Calculated properties

We ran PBEsol on SrPb₃Te₄ in Pm3̄m and found that its average linear thermal expansion coefficient at 300 K is 21.85 ppm/°C, its mean Gruneisen parameter ⟨γ⟩ (300 K) is 2.337, its heat capacity Cp at 300 K is 206.08 J/(mol K), its S(298.15 K) is 427.04 J/(mol K) and its birefringence (ne − no) is 0.000.
When ordered Cs₀.₅Rb₀.₅I in P4/mmm is calculated with PBEsol, the average linear thermal expansion coefficient at 300 K is 41.69 ppm/°C, the mean Gruneisen parameter ⟨γ⟩ (300 K) is 1.657, the heat capacity Cp at 300 K is 52.70 J/(mol K) and the S(298.15 K) is 123.54 J/(mol K).
We ran PET-OMAD-S (machine-learned potential) on RuAl in R-3m and found that its average linear thermal expansion coefficient at 300 K is 8.242 ppm/°C, its mean Gruneisen parameter ⟨γ⟩ (300 K) is 1.806, its heat capacity Cp at 300 K is 44.98 J/(mol K) and its S(298.15 K) is 51.48 J/(mol K).
As measured, BN (F-43m) has a linear thermal expansion coefficient of 3.5 10⁻⁶/K (cubic) and a heat capacity of 16 J/(mol K) (at 300 K). As measured, BN (phase not stated) has a standard entropy of 14.81 J/(mol K) (298.15 K). When cubic BN is calculated with PBEsol, the average linear thermal expansion coefficient at 300 K is 1.626 ppm/°C, the mean Gruneisen parameter ⟨γ⟩ (300 K) is 0.826, the heat capacity Cp at 300 K is 16.216 J/(mol K) and the S(298.15 K) is 6.618 J/(mol K).